When Na10Mn13P12 (space group P4mm) is calculated with DFT-r2SCAN, the volume is 18.6 Å³ per atom. When Fe4Co2IrPt (space group P4/mmm) is calculated with DFT-r2SCAN, the volume is 12.8 Å³ per atom. When KI (space group Fm-3m) (pressurized to 2 GPa) is calculated with MS2, the volume is 39.4 Å³ per atom. Experiment gives KI (Fm-3m) at ambient pressure a volume of 43.78 Å³/atom (diffraction). We ran PET-OMat-S (machine-learned potential) on NiB (space group Cmcm) (pressurized to 3 GPa) and found that its volume is 7.9 Å³ per atom. As measured, NiB (Cmcm) at ambient pressure has a volume of 8.02 Å³/atom (diffraction). When Zn2SSe (space group P-4m2) ((001)-plane biaxial strain: -1%) is calculated with r2SCAN+rVV10, the volume is 20.7 Å³ per atom. We ran PET-OMAD-S (machine-learned potential) on Ti (space group Fm-3m) and found that its volume is 16.7 Å³ per atom. Experimentally, Ti (P63/mmc) has a volume of 17.66 Å³/atom (diffraction). We ran r2SCAN+rVV10 on cotunnite (PbCl2) and found that its volume is 26.1 Å³ per atom. As measured, it has a volume of 25.91 Å³/atom (diffraction). When SnSi3 (space group R3m) (under uniaxial strain of +3% in the [0001] direction) is calculated with DFT-PBE, the volume is 24.5 Å³ per atom.